Formula; Space group; Case; Method; Remark; Result; expt.
Al2GaN3; Immm, No. 71; -; evGW0@r²SCAN; -; calculated electronic band gap 4.5 eV; Al2GaN3 (alloy, P63mc): band gap = 4.87 eV (film, optical transmittance and reflectance)
LiZr2S3; P6_3/mmc, No. 194; -; r2SCAN; the magnetic order is undecided; net spin moment 0.1 μB per atom; -
CdSnP2 chalcopyrite; -; 119Sn Mössbauer spectroscopy; r²SCAN+rVV10; -; "tin isomer shift referenced to SnO2 or CaSnO3 1.61 mm/s; electric quadrupole splitting at the tin nucleus 0.02 mm/s; electric field gradient (EFG) V_zz at tin nuclei -0.22 ×10²¹ V/m²; EFG asymmetry (Sn) 0.00"; -
CeTeCl; Pnma; -; r²SCAN+rVV10; -; "effective hole mass parallel to b 18 mₑ; m_h* (∥ a) 25 mₑ"; -
CsTaB2O6; Pmn2_1, No. 31; -; r2SCAN; -; "average Cs Bader charge 0.91 e; average Ta Bader charge 3.11 e; average B Bader charge 2.42 e; average O Bader charge -1.48 e"; -
La5YCo3; C2/m, No. 12; -; r2SCAN; -; "average volume of lanthanum atoms by Bader partitioning 30.9 Å^3; average volume of yttrium atoms by Bader partitioning 24.0 Å^3; average volume of cobalt atoms by Bader partitioning 29.5 Å^3"; -
Ra2NiCoS4; P4mm, No. 99; -; r2SCAN; -; formation energy per atom -1.4 eV atom⁻¹; -
Co4SiGe; P4/mmm, No. 123; -; HISS; doubtful: the run may have ended in a false, metastable or unconverged electronic or spin state; highest phonon frequency at q = 0 for the cell used in the calculation 369.9 cm⁻¹; -